Simulation summary

DFT-HSE06 gives Pd2ScY (space group Immm, No. 71) an average volume per atom of 20 A^3/atom.

DFT-r2SCAN gives Ga4CoSr (space group Pmma, No. 51) an average volume per atom of 18 A^3/atom.

HISS gives PdAgTa (space group Ama2, No. 40) an average volume per atom of 16 A^3/atom.

DFT-PBE predicts that V3Ti3Ge5 (space group C2/m, No. 12) has an average volume per atom of 15 A^3/atom.

DFT-PBEsol predicts that CrTa2Se4 (space group C2/m) has an average volume per atom of 19 A^3/atom.

DFT-r2SCAN predicts that AlHf2N (space group C2/m, No. 12) has an average volume per atom of 16 A^3/atom.

r²SCAN+rVV10 predicts that Zn3SbI3 (space group Pm, No. 6) has an average volume per atom of 33 A^3/atom.

DFT-PBEsol predicts that MgKBN2 (space group I-4m2, No. 119) has an average volume per atom of 18 A^3/atom.

DFT-r2SCAN predicts that Al2Rh4FeIn (space group P4/mmm, No. 123) (remark: not the ground state) has an average volume per atom of 14 A^3/atom.

DFT-r2SCAN gives ZrSi (space group Pnma, No. 62) an average volume per atom of 18 A^3/atom. In the lab, ZrSi (Cmcm) shows a volume of 17.49 Å³/atom (diffraction).

DFT-r2SCAN predicts that IrNiSi (space group P4/nmm) (at 1.5 GPa) has an average volume per atom of 12 A^3/atom.

rVV10 gives Y-123 (Cu3YBa2O7) an average volume per atom of 14 A^3/atom. In the lab, it shows a volume of 13.33 Å³/atom (diffraction).

r²SCAN+D3(BJ)-ATM gives RuPdGe (space group P6_3/mmc, No. 194) an average volume per atom of 14 A^3/atom.

DFT-r2SCAN gives Sc4ZnGa3 (space group R-3m) an average volume per atom of 19 A^3/atom.

DFT-PBEsol predicts that Ba2ZrS2Se2 (space group I4/mmm) has an average volume per atom of 28 A^3/atom.

rev-vdW-DF2 predicts that ZnRu3V2 (space group P4/mmm, No. 123) has an average volume per atom of 13 A^3/atom.

DFT-r2SCAN predicts that PaCeLi2Se4 (space group P2/m, No. 10) has an average volume per atom of 25 A^3/atom.

r²SCAN+U gives Ba2ScWO6 (space group R-3m) an average volume per atom of 14 A^3/atom.

rSCAN gives PbAsO2I (space group Cmcm, No. 63) an average volume per atom of 21 A^3/atom.

DFT-r2SCAN predicts that Ag2LaBa2 (space group Cmcm, No. 63) has an average volume per atom of 37 A^3/atom.

DFT-r2SCAN gives ReAcSr2O6 (space group P-1, No. 2) an average volume per atom of 16 A^3/atom.

DFT-PBEsol gives Ce5P4S (space group Immm, No. 71) an average volume per atom of 23 A^3/atom.

DFT-r2SCAN predicts that AuCu2Sc (space group I4/mmm, No. 139) has an average volume per atom of 15 A^3/atom.

DFT-r2SCAN predicts that Cu2PrSi2 (space group I4/mmm, No. 139) has an average volume per atom of 17 A^3/atom.